Ni0.5Ta0.5B (Cmcm, no. 63), disordered solid solution by r2SCAN meta-GGA -> mixing enthalpy ΔH_mix 178.9 meV atom⁻¹, interaction parameter Ω 1.432 eV per shared site, theoretical density 10.94 g/cm3, volume in excess of the Vegard's law prediction 4.6 %
Pb4SnSe4Te (Cm, no. 8) by HSE12s -> calculated minimum vertical band gap 0.566 eV; vs expt.: Pb4SnSe4Te (alloy, Fm-3m): band gap = 0.14 eV (300 K, handbook value)
MgAuGa (P-62m, no. 189) by r2SCAN meta-GGA -> reflection dip wavelength λ_dip 500 nm, reflectivity at the dip wavelength 61 %
Sr5Ca5Sb6 (Amm2) by r2SCAN+rVV10 -> average Bader volume of Sr 23.2 Å3, average Bader volume of Ca 16.2 Å3, average Bader volume of Sb 52.8 Å3
Mn2SnS4 (Cmmm, no. 65), substitutional nitrogen impurity at the sulfur site (N(S)) (5-fold site), 1 of 16 replaced by BLYP (remark: doubtful) -> total spin magnetic moment of the cell 0.073 μB, maximum local spin moment 4.261 μB
a-Zr–O (33.3 at.% Zr and 66.7 at.% O), titanium at an interstitial site (Ti(i)) by HSE06 hybrid DFT (remark: this method failed its lab check; a learned potential made the glass) -> standard deviation over sites of the +4/+3 transition level above the valence band edge 0.21 eV, standard deviation over sites of the +3/+2 transition level above the valence band edge 0.28 eV, standard deviation over sites of the +2/+1 transition level above the valence band edge 0.20 eV, standard deviation over sites of the +1/0 transition level above the valence band edge 0.24 eV
SrGa2Ge2 (P-3m1, no. 164) by HSE06 hybrid DFT -> average volume per atom 23.4 Å³ per atom
Zn3Cr3O8 (R-3m) by r2SCAN+U -> shortest Cr–O distance 1.96 Å, shortest Zn–O distance 1.96 Å
Na4CoCr3O8 (C2/m, no. 12) by r2SCAN+U -> E_hull 8 meV atom⁻¹, theoretical density 4.52 g/cm3
ordered In0.625Ga0.375N (Cm, no. 8) by r2SCAN+rVV10 -> calculated band gap 0.34 eV
TiAl5 (C2/m, no. 12) by WC -> density of electronic states g(E) within roughly 0.2 eV on either side of the Fermi level 0.694 states/eV per atom
P63/mmc Ti3AlC2(0001) on F-43m BAs(110) by r2SCAN+rVV10 (remark: this method failed a lab check: work of separation) -> work of separation (WoS) 3.63 J m-2
α-LiIO3 by r2SCAN meta-GGA -> average self-force constant of Li 49 N/m, average self-force constant of I 643 N/m, average self-force constant of O 221 N/m
Gd0.25La1.75O3 (P-3m1, no. 164), disordered solid solution by r2SCAN meta-GGA -> average volume per atom 16.1 Å³ per atom
a-Al–N (50 at.% Al and 50 at.% N), carbon at an interstitial site (C(i)), mean of the individual site values by r2SCAN meta-GGA (remark: the same calculation in HSE06 failed its lab check in oxides; a learned potential made the glass) -> (3+/2+) CTL above the VBM -0.50 eV, (2+/+) CTL above the VBM 1.25 eV, (+/0) CTL above the VBM 1.24 eV, (0/-) CTL above the VBM 1.68 eV, (-/2-) CTL above the VBM 2.03 eV, (2-/3-) CTL above the VBM 2.87 eV
Sr2HfRuO6 (I4/m) by r2SCAN meta-GGA -> magnetic moment per atom 0.20 μB per atom
Hf2CSb(11-20) surface (P63/mmc, no. 194), t_film = 8.4 Å by BEEF-vdW -> density of electronic states g(E) within roughly 0.2 eV on either side of the Fermi level 0.405 states/eV per atom
RbVCl6 (R-3, no. 148) by DFT-LDA -> average volume per atom 22.7 Å³ per atom
KTmS2 (R-3m, no. 166) by r2SCAN meta-GGA -> electric field gradient Vzz at K -2.13 ×10²¹ V/m², asymmetry parameter η of the K EFG tensor 0.00, K quadrupolar coupling magnitude 3.10 MHz, highest-frequency K NQR line 1.55 MHz, electric field gradient Vzz at S -0.156 ×10²¹ V/m², asymmetry parameter η of the S EFG tensor 0.00
ThCr2Si2-type LaNi2As2, (001)-plane biaxial strain: -1.5% by DFT (PBEsol) -> lowest optical phonon frequency at Γ (imaginary shown as negative) 31.65 cm⁻¹
Li4Ho3ScTe8 (R-3m) by HSE06 hybrid DFT (remark: 4f levels left out) -> calculated direct gap Eg^dir 1.37 eV, calculated electronic band gap Eg with SOC included 1.08 eV
Ni6IrPt (P4/mmm, no. 123) by r2SCAN meta-GGA -> C11 318 GPa, C12 186 GPa, C13 186 GPa, C33 319 GPa, C44 130 GPa, C66 133 GPa
Ti2Cu3Ag3 (Pmm2, no. 25), 1/1 SL by AM05 -> density of electronic states g(E) within roughly 0.4 eV on either side of the Fermi level 0.672 states/eV per atom
VFe2Ni (R-3m, no. 166) by r2SCAN meta-GGA -> V-3d N(EF) per eV per V atom 0.52, Fe-3d N(EF) per eV per Fe atom 0.52, Ni-3d N(EF) per eV per Ni atom 0.48